Computed values

## ordered Hf0.25Zr0.25Ti0.5S2 in P3m1, -3% uniaxial strain along [11-20], other dimensions held
r2SCAN+D3(BJ) results
lowest optical-branch frequency at the BZ center (negative for an imaginary mode): 21.67 cm⁻¹

## C6H8KN5O2 in C2/c
r2SCAN+rVV10 results
mean K on-site force constant: 50 N/m
mean C on-site force constant: 804 N/m
mean O on-site force constant: 518 N/m
mean N on-site force constant: 595 N/m
mean H on-site force constant: 239 N/m

## Ba2IrPdIn4 in Amm2
r²SCAN results
bulk modulus: 48 GPa

## Cs2TlP in Imm2
r2SCAN+rVV10 shifted to the HSE06 gap results
long-wavelength refractive index: 2.80
electronic dielectric constant: 7.84
refractive index at 589 nm: 2.66
long-wavelength birefringence: 0.781
Δn at 589 nm: 1.256
direct optical absorption onset E_onset at 1 μm⁻¹: 1.08 eV

## cubic Laves phase EuIr2
r²SCAN results
Fermi-level density of states g(EF) in the presence of SOC: 1.54 per eV per atom

## La4Ti3O12 in R-3, indium substitutional on titanium (site 2 of 2), 1 in 6
r²SCAN results
net μ_spin per cell: 1 μB
largest atomic spin magnetic moment: 0.286 μB

## UPtGe in Imm2
r²SCAN results
germanium electric field gradient (Vzz): 6.37 ×10²¹ V/m²
electric field gradient asymmetry η at the germanium nucleus: 0.03
Ge NQCC (absolute value): 30.2 MHz
highest pure quadrupole resonance frequency of germanium: 5.03 MHz

## Ta4Mo3Fe in Pmmm
r²SCAN results
remark: metallic, and in good metals electrons carry most of the heat
bulk/shear modulus ratio: 2.35
speed of sound (longitudinal): 5.08 km/s
S-wave velocity VS: 2.65 km/s
average acoustic velocity: 2.96 km/s
Debye temperature: 349 K
minimum lattice contribution to the thermal conductivity: 0.90 W/(m K)

## Zr5In2C3 in R-3m
r²SCAN results
formation energy: -0.88 eV per atom

## Ca2Bi2O2S3 in C2/m
r²SCAN results
Bi NQCC (absolute value): 261 MHz
highest pure quadrupole resonance frequency of bismuth: 43.3 MHz
oxygen electric field gradient (Vzz): 7.06 ×10²¹ V/m²
electric field gradient asymmetry η at the oxygen nucleus: 0.15
O NQCC (absolute value): 4.37 MHz
highest pure quadrupole resonance frequency of oxygen: 1.30 MHz

## Cu2Cr3HfS8 in Pmna, neutral vacant hafnium site, Hf-rich
r²SCAN results
unrelaxed defect formation energy: 8.00 eV
Δμ_tot: -4 μB

## Au3Sn2In in P-6m2
PBEsol results
formation energy: 0.02 eV per atom

## YMg2Sb2 in P-3m1
r2SCAN+rVV10 results
hyperbolic window width: 0.70 eV
⟨ε2^inter⟩ (800–2500 nm): 4.7

## Sr2TcO4 in I4/mmm, at 300 K
r²SCAN results
frequency below which phonons contribute 50% of κL: 78 cm⁻¹
frequency below which phonons contribute 90% of κL: 405 cm⁻¹

## c-zirconium(IV) nitride
B3LYP results
formation energy: -1.59 eV per atom

## Ag2MnAuCl8 in P-1
r2SCAN+U results
Ag 4d electron count per atom (filled states): 9.8
barycentre of the filled part of the Ag 4d band referenced to the valence band edge Ev: -2.09 eV
Mn 3d electron count per atom (filled states): 5.1
barycentre of the filled part of the Mn 3d band referenced to the valence band edge Ev: -4.00 eV
Au 5d electron count per atom (filled states): 9.1
barycentre of the filled part of the Au 5d band referenced to the valence band edge Ev: -4.23 eV

## Ag(XeF2)2(PF6) in I4/mcm, valence-band holes
r2SCAN with spin–orbit coupling results
Seebeck coefficient S at T = 600 K and doping concentration 1e+18 cm⁻³: 679 μV K⁻¹
Seebeck coefficient S at T = 600 K and doping concentration 1e+19 cm⁻³: 481 μV K⁻¹
Seebeck coefficient S at T = 600 K and doping concentration 1e+20 cm⁻³: 283 μV K⁻¹
Seebeck coefficient S at T = 600 K and doping concentration 1e+21 cm⁻³: 95 μV K⁻¹

## MgZr2Al2 in P4/mbm
r²SCAN results
orbital-resolved DOS at EF for Zr 4d (eV⁻¹ per Zr atom): 0.51
orbital-resolved DOS at EF for Al 3p (eV⁻¹ per Al atom): 0.092

## In6AlAs4Sb3 in Cm, Mg substituting for In (site 3 of 6), 1 in 18
vdW-DF2 results
remark: doubtful: it includes the strain energy of another functional's geometry
substitutional energy: -0.56 eV

## Ba4Co2S4I5 in I4/m
r2SCAN+rVV10 results
convex hull distance ΔE_hull: 0.0 meV/atom
atomisation energy per atom: 4.27 eV per atom
density: 4.94 g/cm3
E_form (SOC): -1.695 eV per atom

## CSe2 in Pnma
HSE06+D3 results
electron effective mass: 1.32 m_0

## PtCu4Zn4 in I4/mmm
r²SCAN results
plasma frequency: 7.57 eV
square root of the mean-square Fermi velocity: 9.59 ×10⁵ m/s
ρλ: 8.58 ×10⁻¹⁶ Ω m²
lowest plasma frequency ωp: 7.42 eV
ωp,max: 7.86 eV
ρ × λ (best axis): 8.35 ×10⁻¹⁶ Ω m²

## CoAuF6 in P-1, at 300 K
r2SCAN+U+rVV10 results
cubic-to-harmonic force ratio in percent at classical thermal displacements: 18
percentage share of four-phonon interactions in the scattering of heat-conducting phonons: 20
100 × κC/(κP + κC): 9

## ScRhGe in Pnma, (101) face
r²SCAN results
remark: on (101), C next to Rh and Sc, H to Rh
activation barrier Ea for CH4(ads) dissociation calculated with the r2SCAN functional: 0.74 eV
r²SCAN barrier height Eb for dissociative chemisorption of gaseous CH4: 0.501 eV
TS energy for CH4 bond scission calculated with the r2SCAN meta-GGA: 0.50 eV

## orthorhombic YGe (001)/monoclinic ZrS3 (001)
r2SCAN+rVV10 results
remark: this method failed a lab check: work of separation
ideal work of separation: 1.26 J m-2

## GeSb2Te4 (GST124), 2D sheet, +2% uniaxial strain along a shortest lattice vector, other dimensions held
LDA results
remark: doubtful: the gap is so narrow that the bands may be inverted
electron effective mass: 0.10 m_0

## Ni3InSnS2 in R-3m
HISS results
average volume per atom: 15.9 A^3/atom

## Sr3Ge2 in P4/mbm, (110) surface
RPBE results
RPBE adsorption energy of C: 2.83 eV

## GeSe in Imm2, (100) surface, 11.3 Å film
HSE06 results
calculated minimum direct energy gap: 1.423 eV
lab value: bulk GeSe (Pnma): smallest direct gap = 1.15 eV (single crystal, room-temperature absorption)

## ordered Sr0.5Ca0.5F2 in R-3m, sulfur substitutional on fluorine, site 6c at 0 0 0.13
r2SCAN with HSE06 band edges results
remark: further charges may be stable
(-1/0) defect level above the top of the valence band: 4.85 eV
(-1/0) defect level below the bottom of the conduction band: 4.19 eV

## Cr3Fe2N in P4_12_12
r²SCAN results
remark: metallic, and in good metals electrons carry most of the heat
bulk/shear modulus ratio: 1.34
speed of sound (longitudinal): 6.08 km/s
S-wave velocity VS: 3.72 km/s
average acoustic velocity: 4.11 km/s
Debye temperature: 548 K
minimum lattice contribution to the thermal conductivity: 1.5 W/(m K)

## tetragonal tantalum in P4_2/mnm
r²SCAN results
net spin moment: 0.00 μ_B/atom